Simulation summary

r2SCAN run on La12Co5Ga [C2/m] finished: states at the Fermi level per eV per atom of its element (La 5d) = 0.62, states at the Fermi level per eV per atom of its element (La 4f) = 0.070, states at the Fermi level per eV per atom of its element (Co 3d) = 0.41, states at the Fermi level per eV per atom of its element (Ga 4s) = 0.026, states at the Fermi level per eV per atom of its element (Ga 4p) = 0.59
r2SCAN with HSE06's shift run on a-Se0.81Si0.11Te0.08 (remark: a learned potential made the glass; this method failed a lab check: Tauc gap, between like materials) finished: computed Tauc gap = 1.377 eV
r2SCAN+rVV10 run on CdAu2Br8 [C2/c] finished: energy above hull = 0.0 meV/atom, cohesive energy = 2.30 eV/atom, density = 5.66 g/cm³, formation energy with spin-orbit coupling = -0.411 eV/atom
HSE06 run on monoclinic WO3 [P2_1/c], titanium at the tungsten position (site 2 of 2), substituted fraction x = 1/8 finished: computed gap between filled and empty levels = 1.900 eV, net spin moment of the cell = 2 μB, largest spin moment on one atom = 0.705 μB
PBEsol run on InFeB2O6 [R-3], aluminum at the indium position, substituted fraction x = 1/4 (remark: not the ground state) finished: computed widest gap near the Fermi level = 0.516 eV, computed gap between filled and empty levels = 0.516 eV
r2SCAN run on YHf2Ga4 [I4/mmm] finished: states at Fermi level with spin-orbit coupling = 0.57 per eV per atom
HSE06 run on MoP2 [Cmc2_1], -2% biaxial strain parallel to (100) finished: computed band gap = 0.00 eV [measured: unstrained MoP2 (orthorhombic Cmc21): band gap = 0 eV (metallic, no gap)]
r2SCAN run on Na3CeRh2S6 [C2/m] finished: volume = 19.6 Å³ per atom